DFT results

Within DFT (r2SCAN), Sn<sub>8</sub>In<sub>7</sub>Sc<sub>5</sub> (space group #83) is found to have a cell volume per atom of 23.6 A^3/atom.

Within DFT (r2SCAN), M-type LuTaO4 (space group C2/c) (-1% biaxial strain in the (100) plane) is found to have a cell volume per atom of 11.8 A^3/atom. Experimentally, unstrained LuTaO4 (P2/c) has a volume of 11.92 Å³/atom (diffraction).

Within r2SCAN+rVV10, ZnCd<sub>4</sub>Se<sub>5</sub> (space group #160) is found to have a cell volume per atom of 27.2 A^3/atom.

Hg<sub>8</sub>S<sub>6</sub>SeTe (space group #160) was studied in Stillinger-Weber (force field), where its cell volume per atom equals 26.4 A^3/atom.

Ga<sub>2</sub>Au<sub>4</sub>Ag (space group #12) was studied in DFT (r2SCAN), where its cell volume per atom equals 18.0 A^3/atom.

Ca2Mg5Si8O22F2 (space group C2/m) was studied in DFT (r2SCAN), where its cell volume per atom equals 11.6 A^3/atom. Experimentally, it has a volume of 11.51 Å³/atom (diffraction).

Sr2CoWO6 (space group P21/c) was studied in r2SCAN+U, where its cell volume per atom equals 12.5 A^3/atom. In the lab, it shows a volume of 12.39 Å³/atom (diffraction).

Within DFT (r2SCAN), PbGaTaO5 (space group C2/c) is found to have a cell volume per atom of 13.9 A^3/atom.

Within r2SCAN+rVV10, Tl<sub>12</sub>O<sub>5</sub>Se (space group #12) is found to have a cell volume per atom of 24.1 A^3/atom.

Within DFT (r2SCAN), Pd<sub>4</sub>Sb (space group #2) is found to have a cell volume per atom of 16.1 A^3/atom.

GeBr4 (space group I-42m) was studied in r2SCAN+D3(BJ), where its cell volume per atom equals 34.8 A^3/atom. As measured, GeBr4 (P21/c) has a volume of 34.68 Å³/atom (93 K, diffraction).

Within DFT-PBEsol, ZnMg<sub>5</sub>S<sub>2</sub>Te<sub>4</sub> (space group #156) is found to have a cell volume per atom of 28.6 A^3/atom.

LiNi<sub>5</sub>P (space group #123) (+1.5% uniaxial strain parallel to [110]) was studied in PET-OMat-S (machine-learned potential), where its cell volume per atom equals 11.4 A^3/atom.

Within DFT (r2SCAN), PtFe<sub>2</sub> (space group #12) is found to have a cell volume per atom of 13.2 A^3/atom.

Within r2SCAN+rVV10, PaNa<sub>2</sub>Sb<sub>2</sub>Se<sub>6</sub> (space group #12) is found to have a cell volume per atom of 27.9 A^3/atom.

Within DFT (r2SCAN), Mn3In2Cl8 (space group C2/m) is found to have a cell volume per atom of 28.1 A^3/atom.